B2 LiI; PET-OMAD-S (machine-learned potential); volume per atom 28 A^3/atom; vs lab value: LiI (Fm-3m): volume = 27.00 Å³/atom (diffraction)